With PBEsol, with independent particles, we obtain for Zr2Ni (I4/mcm, No. 140) (gap: HSE06) a thickness giving an optical density (OD) of 3 at a wavelength of 193 nm of 50 nm, a film RI at 193 nm of 1.11 and an imaginary part of the film's refractive index at 193 nm of 2.23.
With r²SCAN, we obtain for Cs2Zn2Si8O19 (C2, No. 5) a conduction-band effective mass of 0.52 m_0.
Calculations on amorphous Zr0.8Sc0.2O1.16N0.5 on GaN with dielectric-dependent PBE0 (remark: a learned potential made the glass) yield a calculated forbidden gap width of the dielectric of 3.852 eV.
Calculations on Cl_Te–H_i in zinc-blende ZnTe with HSE (remark: shallow levels aren't counted) yield a most positive stable net charge of 2 e and a minimum stable defect charge q of 0 e.
With HSE, we obtain for Pd2AuCu3 (P4/mmm, No. 123) (remark: without LO-TO splitting) a highest Γ-point phonon frequency of 208 1/cm.
With r²SCAN+rVV10 with HSE06 band edges, we obtain for interstitial H in ZrSnF6 (P2/c) (remark: further charges may be stable) a transition level (1+/1-) above E_v of 3.19 eV and a transition level (1+/1-) below E_c of 1.84 eV.
Calculations on Mg3Zn3Se5Te (P3m1, No. 156) with SCAN0 yield a calculated energy gap of 2.76 eV.
Calculations on Cr2AlC(0001) [P63/mmc]/BN(0001) [P63/mmc] with r²SCAN+rVV10 with HSE06 band edges (remark: this method failed a lab check: a barrier's change between two metals on one substrate) yield a Schottky barrier height for electrons of 2.24 eV and a Schottky barrier height for holes of 3.27 eV.
Calculations on AlTi4Se8 (F-43m, No. 216) with r²SCAN yield an average volume of aluminum atoms by Bader partitioning of 6.7 Å3, an average volume of titanium atoms by Bader partitioning of 10.2 Å3 and an average volume of selenium atoms by Bader partitioning of 30.2 Å3.
Calculations on Sc2Zn3Ga (Pmm2, No. 25) with r²SCAN (remark: metallic, and in good metals electrons carry most of the heat) yield a bulk/shear modulus ratio of 1.37, a longitudinal elastic wave velocity (v_l) of 5.52 km/s, a shear-wave speed c_s of 3.35 km/s, an average elastic wave velocity v_m of 3.70 km/s, a characteristic Debye temperature Θ of 427 K and a lower limit of lattice thermal conductivity of 1.0 W/(m K).
Calculations on Y2ZnSi (P21/m, No. 11) with r²SCAN yield an elastic tensor component C44 of 70.7 GPa, an elastic tensor component C55 of 39.9 GPa, an elastic tensor component C66 of 55.3 GPa, an elastic tensor component C15 of -0.3 GPa, an elastic tensor component C25 of 4.2 GPa and an elastic tensor component C35 of -11.6 GPa.
Calculations on holes in LaAsO3 (P21/m, No. 11) with HSE06 + SOC yield a maximum power factor per unit relaxation time (PF/τ) at 300 K of 19 ×10¹⁰ W/(m K² s), a maximum power factor per unit relaxation time (PF/τ) at 600 K of 39 ×10¹⁰ W/(m K² s) and a maximum power factor per unit relaxation time (PF/τ) at 900 K of 53 ×10¹⁰ W/(m K² s).
With r²SCAN + SOC, we obtain for AgCuIn2Te2Se2 (C2) a valence-band spin splitting Δ_v of 0.00 meV, a valence-band spin-splitting constant of 0.52 eV Å, a magnitude of the conduction-band spin splitting of 0.00 meV and a spin-splitting coefficient α_CB of 0.54 eV Å.
Calculations on Cu2B2S3Se (P1) with PET-OMAD-S (machine-learned potential) yield a bulk modulus B_0 of 115 GPa.
With r²SCAN, we obtain for YMgScS4 (Imma, No. 74) a high-frequency relative permittivity of 5.33, an ionic dielectric constant of 7.77, an index of refraction (n) of 2.31, a Δn of 0.053, a below-bandgap Fresnel reflectance of 0.157 and an electronic polarizability volume of 22.9 Å³ per formula unit.
With DD-RSH-CAM, we obtain for the Sb_Te defect in Rb2Te3 (Pnma, No. 62) (Wyckoff 4c, x = 0.38, y = 0.25, z = 0.17) a donor level (1+/0) above E_v of 0.12 eV, a donor level (1+/0) below E_c of 1.51 eV, an acceptor level (0/1-) above E_v of 1.09 eV and an acceptor level (0/1-) below E_c of 0.54 eV.
Calculations on La8Zn2Ga (C2/m) with r²SCAN yield a plasma frequency of 2.28 eV, a Fermi velocity v_F (rms) of 2.63 ×10⁵ m/s, a figure of merit ρ_0λ of 27.0 ×10⁻¹⁶ Ω m², a smallest principal plasma frequency of 1.98 eV, a maximum plasma frequency of 2.50 eV and a ρλ along the most favorable axis of 22.6 ×10⁻¹⁶ Ω m².
With PET-OMAD-S+D3(BJ) (machine-learned potential), we obtain for an In2Al2AsSb3(010) slab (P1, No. 1) (t_film = 8.8 Å) a surface energy σ of 0.74 J/m².
Calculations on Mn5Rh6Ga (Immm, No. 71) with r²SCAN yield a number of 3d electrons per manganese atom in filled states of 5.5, an occupied Mn 3d band center relative to the Fermi level of -2.68 eV, a number of 4d electrons per rhodium atom in filled states of 8.5, an occupied Rh 4d band center relative to the Fermi level of -2.56 eV, a number of 4s electrons per gallium atom in filled states of 1.2 and an occupied Ga 4s band center relative to the Fermi level of -7.21 eV.
Calculations on FeAsSe (P21/c, No. 14) with r²SCAN + SOC (remark: The undoped crystal's own electrons and holes change the coefficient by 10 μV/K or more up to 10¹⁹ per cm³ at 600 K and up to 10²⁰ at 900 K, and the second set's often at heavier doping and lower temperature too. Those values, of which some even have their sign reversed, hang on the gap, and on giving electrons and holes the same relaxation time. r2SCAN usually makes a gap too narrow) yield an undoped Seebeck coefficient at 300 K of 52 μV/K, an undoped Seebeck coefficient at 600 K of -33 μV/K and an undoped Seebeck coefficient at 900 K of -90 μV/K.
Calculations on NbVAu2 (P4/mmm) with HSE yield a bulk modulus B_0 of 194 GPa.
With r²SCAN with HSE06 band edges, we obtain for the Se_S defect in Ag3AuSeS (I213, No. 199) (under the most favorable growth conditions for the defect) a defect formation energy at the valence band maximum (q = 0) of 0.01 eV.
Calculations on MgRh2Ga (P4/mmm, No. 123) with r²SCAN yield a Ga-site V_zz of 2.96 ×10²¹ V/m², a η_Q(Ga) of 0.00, a magnitude of the Ga quadrupole coupling constant of 12.2 MHz and a highest pure quadrupole resonance frequency of gallium of 6.11 MHz.
With r²SCAN+rVV10, we obtain for FeTaTe2 (P21/c, No. 14) a modulus of elasticity in shear of 17.5 GPa, an elastic modulus (E) of 45.6 GPa, a Poisson's ratio of 0.30, a density of 8.68 g/cm^3, a modulus of hydrostatic compression of 33.0 GPa and a universal anisotropy index (5G_V/G_R + K_V/K_R − 6) of 28.
With r²SCAN, we obtain for Rh5Ga4Al (P4/mmm, No. 123) an average interband ε₂ between 800 and 2500 nm of 19.
With HSE06 + SOC, we obtain for holes in cadmium oxalate (P21/c, No. 14) a thermoelectric power (TEP) at 900 K with doping of 1e+18 per cubic centimetre of 826 μV/K, a thermoelectric power (TEP) at 900 K with doping of 1e+19 per cubic centimetre of 628 μV/K, a thermoelectric power (TEP) at 900 K with doping of 1e+20 per cubic centimetre of 430 μV/K and a thermoelectric power (TEP) at 900 K with doping of 1e+21 per cubic centimetre of 233 μV/K.
Calculations on LaSH (P-6m2, No. 187) with GGA-PBEsol yield a Debye temperature from elastic constants of 402.8 K.
With GGA-PBEsol, we obtain for NiCu2Si (I-4m2, No. 119) a cell volume per atom of 11.1 Å³ per atom.
Experimentally, unstrained In (I4/mmm) has a volume of 26.02 Å³/atom (diffraction). With PET-OMat-S (machine-learned potential), we obtain for indium (I4/mmm, No. 139) (+3% [001] uniaxial strain) a cell volume per atom of 27.4 Å³ per atom.
Calculations on Sc2MgHf (R-3m) with r²SCAN yield an unscreened Drude plasma energy of 2.23 eV, a smallest principal Drude plasma energy ħω_p of 0.61 eV, an energy of the lowest plasmon mode of 13.50 eV, a plasmonic quality factor −ε_1/ε_2 at 633 nm of 0.26, a solar absorptance at zero transmittance of 39 % and a visible transmittance T_vis at a film thickness of 10 nm of 26 %.
Calculations on YCuMgSe3 (P21/m) with r²SCAN yield a mean longitudinal optical phonon energy of 29 meV.
With r²SCAN, we obtain for La2AgIn3 (Pmm2, No. 25) a plasma frequency of 3.21 eV, a Fermi velocity v_F (rms) of 4.38 ×10⁵ m/s, a figure of merit ρ_0λ of 22.8 ×10⁻¹⁶ Ω m², a smallest principal plasma frequency of 2.42 eV, a maximum plasma frequency of 4.18 eV and a ρλ along the most favorable axis of 13.0 ×10⁻¹⁶ Ω m².